Compound  Space group  Case  Method  Remark  Result  lab value
Ba3Ir2H12  P-3m1  -  DFT-r2SCAN  -  volume 13.6 Å³ per atom  -
CuGa3InTl  No. 129  -  r2SCAN with the coupling to phonons  -  Sommerfeld coefficient γ in r2SCAN 9.04 mJ/(mol K²)  -
AlCoF6Na  No. 146  -  r2SCAN+U  -  density 3.48 g/cm³; energy above competing phases 31 meV/atom  -
AgAs2Ca2Li  No. 26  -  r2SCAN, averaged at 300 K  -  mean hole mass 0.29 mₑ  -
HgSSe2Zn2  No. 119  -  DFT-PBEsol  -  lowest optical phonon at the zone centre (negative if imaginary) 29.38 cm⁻¹; mean lattice thermal conductivity at 300 K 1.800 W/(m K); lattice thermal conductivity across the c axis at 300 K 2.252 W/(m K); mean lattice thermal conductivity at 300 K with a single isotope of each element 1.826 W/(m K)  -
antifluorite K2Se  No. 225  -  DFT-PBEsol  -  lowest optical phonon at the zone centre (negative if imaginary) 122.0 cm⁻¹; mean lattice thermal conductivity at 300 K 2.872 W/(m K); mean lattice thermal conductivity at 300 K with a single isotope of each element 2.905 W/(m K)  -
Bi2InO2F5  Cm  -  r2SCAN+rVV10  -  net moment 0.00 μB per atom  -
GdSSe  No. 64  -  r2SCAN+D3  -  energy of formation -1.85 eV per atom  -
Li10O3I4  C2/m  -  DFT-PBE  -  energy of formation -1.52 eV per atom  -
BeF2  P6222  -  DFT-PBEsol  -  lowest optical phonon at the zone centre (negative if imaginary) -43.70 cm⁻¹  -
B2 GaNi  -  -  DFT-PBE  -  density of states within about 0.2 eV of the Fermi level 0.446 states/eV per atom; mean Fermi velocity 6.848 10⁵ m/s  -
AlInLa6N2  No. 225  -  optB88-vdW  -  density of states within about 0.4 eV of the Fermi level 0.533 states/eV per atom  -
Be5H12K2  No. 5  -  DFT-HSE06  -  calculated least direct gap 4.64 eV  -
Cd2Sb2Sr  No. 164  -  DFT-PBEsol  -  lattice constant a 4.710 Å; lattice constant c 7.739 Å; density 6.209 g/cm³; mean distance to the nearest neighbour 2.962 Å  a = 4.709, c = 7.822 Å (diffraction)
Cs3Au3SbP  R3m  -  DFT-HSE06  -  calculated least direct gap 1.81 eV; density 6.52 g/cm³  -
P4SiSr2  No. 122  -  DFT-r2SCAN  -  density 3.24 g/cm³; energy above competing phases -1 meV/atom; cohesive energy 4.02 eV/atom  -
V3GaN  Cmcm  no spin  DFT-r2SCAN  -  density 6.68 g/cm³; cohesive energy 5.10 eV/atom; states at Fermi level 0.676 per eV per atom  -
LiMg2N4Tc  No. 31  -  r2SCAN with independent particles and HSE06's gap, at long wavelengths  -  long-wave birefringence by independent particles 0.007; long-wave refractive index by independent particles 2.41  -
MoRb2Se4  No. 11  -  r2SCAN+rVV10  -  calculated band gap 1.34 eV  -
LuO6RaSrTa  No. 82  -  DFT-r2SCAN  -  density 8.74 g/cm³; cohesive energy 6.68 eV/atom  -
magnesite (CMgO3)  No. 167  under biaxial strain of +1.6% in the (10-10) plane  DFT (LDA)  -  calculated smallest direct gap 5.666 eV  -
BiGaPd2Zr2  No. 115  temperature: 300  DFT-r2SCAN  -  lattice thermal conductivity in its best direction at 300 K by the Boltzmann equation in r2SCAN 8.79 W/(m K); lattice thermal conductivity in its worst direction at 300 K by the Boltzmann equation in r2SCAN 7.28 W/(m K); ratio of the best direction's lattice thermal conductivity to the worst's at 300 K by the Boltzmann equation in r2SCAN 1.21; mean lattice thermal conductivity with one isotope of each element at 300 K by the Boltzmann equation in r2SCAN 8.46 W/(m K); mean width of the phonons, as a share of their frequency, in r2SCAN at 300 K 0.6 %; free path beyond which half of the heat is carried at 300 K by the Boltzmann equation in r2SCAN 71.7 nm  -
BrClCr  No. 8  -  r2SCAN+rVV10  -  largest atomic moment 3.42 μB; magnetisation 0.00 T; lead of parallel spins over the best other order -21 meV per magnetic atom  -
AlF6Na3  No. 163  -  r2SCAN+rVV10  without LO-TO splitting  top optical phonon 684 cm⁻¹  AlF6Na3 (P21/c): highest zone-centre phonon = 608 cm⁻¹ (powder, 295 K, ATR infrared)